Computed values

compound  symmetry  case  theory  result  expt.
Be2(SCN)2S  P-3m1, No. 164  -  r2SCAN+rVV10  average volume per atom 16.2 Å^3/atom  -
Be  P6_3/mmc, No. 194  -  r2SCAN  wavenumber of the lowest-lying optical phonon at the Brillouin zone centre (negative if imaginary) 475.5 cm^-1; phonon resistivity ρph perpendicular to c at room temperature 2.890 uOhm cm; c-axis resistivity due to electron-phonon scattering at room temperature 3.872 uOhm cm; electron mean free path (EMFP) at room temperature 66.68 nm  resistivity 3.21 μΩ cm (in the basal plane, 293 K, critical evaluation of published data), resistivity 3.57 μΩ cm (along c, 298 K)
TlNi2Se3  R-3m, No. 166  -  PBE  calculated minimum direct band gap 0.32 eV  -
fluorite-type CoSi2  -  -  GFN1-xTB (tight binding)  average volume per atom 13.7 Å^3/atom  volume 12.87 Å³/atom (diffraction)
MgPtGa2  Fm-3m, No. 225  -  r2SCAN  formation enthalpy -0.34 eV per atom  -
ScBe2C2  I4/mmm, No. 139  -  r2SCAN  calculated band gap 0.00 eV  -
C15 GdFe2  Fd-3m  -  PBE  calculated density 9.17 g cm⁻³; decomposition energy ΔEd (compound minus competing phases) -16 meV per atom; cohesive energy of the solid 4.57 eV per atom; N(EF) 1.38 per eV per atom  -
LaBiSb2O8  C2  -  r2SCAN  average volume per atom 13.2 Å^3/atom  -
SnPtS2Se2  C2/m, No. 12  2D sheet, 1 monolayer  PET-OMat-S+D3(BJ) (machine-learned potential)  cleavage energy 0.37 J m-2  -
GeMoN2S  P3m1  -  DD-r2SCANH with spin-orbit coupling  energy by which the lowest direct gap exceeds the band gap with the DD-r2SCANH functional 0.43 eV  -
TaIr  Pmma, No. 51  -  PBE  average volume per atom 16.2 Å^3/atom  -
wurtzite-derived Mg2PN3  -  -  r2SCAN  calculated density 3.12 g cm⁻³; cohesive energy of the solid 4.65 eV per atom  -
high-temperature CuCN  -  -  r2SCAN  net spin moment 0.00 μ_B/atom  -
CoMoSi4  P4/mmm, No. 123  -  MACE-MPA-0 (machine-learned potential)  formation enthalpy -0.27 eV per atom  -
ScPtSn  P-62c, No. 190  -  r2SCAN  calculated density 10.20 g cm⁻³; cohesive energy of the solid 5.40 eV per atom; N(EF) 0.44 per eV per atom  -
B1 TaC  -  +0.8% biaxial strain parallel to (001)  PBEsol  wavenumber of the lowest-lying optical phonon at the Brillouin zone centre (negative if imaginary) 534.9 cm^-1; phonon resistivity ρph perpendicular to c at room temperature 17.21 uOhm cm; c-axis resistivity due to electron-phonon scattering at room temperature 14.76 uOhm cm; electron-phonon coupling parameter 0.804; electron mean free path (EMFP) at room temperature 4.409 nm  unstrained TaC (Fm-3m): electron–phonon coupling constant 0.62; unstrained TaC (NaCl type, Fm-3m): resistivity 30 μΩ cm; unstrained TaC (fcc, Fm-3m): resistivity 30 μΩ cm (293 K)
ordered YSc0.5In0.5N2  R-3m, No. 166  -  PET-MAD-S 1.6 (machine-learned potential)  wavenumber of the lowest-lying optical phonon at the Brillouin zone centre (negative if imaginary) 97.11 cm^-1; mean phonon thermal conductivity κph at a temperature of 300 K 8.338 W/(m·K); basal-plane (⊥ c) lattice thermal conductivity at room temperature 9.398 W/(m·K); lattice thermal conductivity in the c direction at room temperature 6.219 W/(m·K); mean κ_lat of the monoisotopic crystal at room temperature 8.342 W/(m·K)  -
K2BrClF2  I4mm, No. 107  -  r2SCAN+rVV10  net spin moment 0.00 μ_B/atom  -
GeS  R3m, No. 160  -  r2SCAN+rVV10  E_exf 11.9 meV/Å²  -
WPdSi  F-43m  -  r2SCAN  average volume per atom 16.8 Å^3/atom  -
Zr5OsC3  P4/nmm, No. 129  -  r2SCAN  net spin moment 0.00 μ_B/atom  -
Cu2ZnSiSe4  Pc, No. 7  -  r2SCAN+rVV10  formation enthalpy -0.48 eV per atom  -
Sr2Mn2O5  Pbam  -  r2SCAN+U+rVV10  maximum local magnetic moment 3.17 μ_B; magnetisation μ0M 0.00 T; energy gain of the FM state over the most stable alternative spin configuration -52 meV per magnetic atom  ordered moment 3.44 μB (for Mn, 20 K, neutron powder diffraction)
AgF2  P21/c  sheet, 2 layers  PBE+D4  work function Φ 7.15 eV  -